compound, space group, case, method, result, expt.
(111)-oriented Al2BaZn3 surface, Cmcm, -, r²SCAN+rVV10, surface energy γ 0.85 J m-2, -
As3Ba2PdPt4, P-4m2, -, r²SCAN, interband ε2 averaged over 800–2500 nm 22, -
As4Nb5Pd4, I4/m, -, PBEsol, heat of formation -0.57 eV atom⁻¹, -
Au2SbSi, R3m, -, PBEsol, lowest Γ-point phonon frequency excluding acoustic modes (imaginary reported as negative) 57.85 cm⁻¹; e-ph resistivity at 300 K (I ∥ ab) 27.80 uOhm cm; ρph(300 K) along c 33.11 uOhm cm; EPC constant λ 1.173; electron MFP at 300 K 3.524 nm, -
FeMo2O8Rb, P-3m1, -, r²SCAN+U, mean Bader basin volume V_Bader of Rb 25.6 Å³; mean Bader basin volume V_Bader of Fe 7.4 Å³; mean Bader basin volume V_Bader of Mo 11.5 Å³; mean Bader basin volume V_Bader of O 18.1 Å³, -
L1₁-ordered CuPt, -, -, r²SCAN, max. phonon frequency 240 cm⁻¹; phonon band center 141 cm⁻¹; θD (from mean phonon frequency) 271 K; max. phononic bandgap width 17 cm⁻¹; energy of zero-point lattice vibrations 26.3 meV/atom; gravimetric heat capacity at constant volume (298 K) 0.185 kJ/(kg K), "Debye temperature 314 K (from the low-temperature heat capacity, on a sample with 50.44 at.% Pt)"
AuRa, Pnma, -, r²SCAN with the coupling to phonons, Sommerfeld constant γ from r2SCAN 2.98 mJ/(mol K²), -
GaNa3P4Sr3, P63mc, at 600 K, r²SCAN+rVV10, 100 × F_cubic/F_harmonic at classical thermal displacements 29; four-phonon scattering as a percentage of all scattering of heat-carrying phonons 11; percentage of κ_lat carried by phonon coherences 32, -
SnSi4, I41/amd, on the lattice of GeSi4, r²SCAN, elastic tensor component C33 173.3 GPa; elastic tensor component C44 66.07 GPa; Poisson's ratio (Voigt–Reuss–Hill average) 0.304; longitudinal sound speed in the polycrystalline material 7.246 km s⁻¹; transverse elastic wave velocity in the polycrystal 3.846 km s⁻¹; elastic Debye temperature θD 466.7 K, -
BaCuS3Sm, Cmcm, -, r²SCAN, dimensionless Fröhlich coupling strength for electrons 1.66; electron polaron binding energy 51 meV; e⁻ polaron eff. mass 0.83 m_e; dimensionless Fröhlich hole–phonon coupling constant 2.01; h⁺ polaron binding energy 61 meV; effective mass of the hole polaron 1.3 m_e, -
AgCdY2, P4/mmm, -1.2% biaxial strain in the (001) plane, r²SCAN, lowest Γ-point phonon frequency excluding acoustic modes (imaginary reported as negative) 81.88 cm⁻¹, -
(010)-oriented CuGa2Pd3 surface, Ibam, 19.7 Å film, r²SCAN, workfunction 4.80 eV, -
C14H17ClO3S, P21, -, r²SCAN + SOC, spin-orbit-induced spin splitting in the valence band 0.00 meV; spin-orbit-induced spin splitting in the conduction band 0.00 meV, -
CoNi2PtSi4, I4mm, +2.4% biaxial strain in the (001) plane, r²SCAN, out-of-plane strain ε⊥ for the (001) orientation -2.621 %, -
AcZnPuO6, P312, -, r²SCAN+U, atomic volume 15.1 Å³ per atom, -
CdPdRhSc, F-43m, -, HSE06, lowest Γ-point phonon frequency excluding acoustic modes (imaginary reported as negative) 134.4 cm⁻¹, -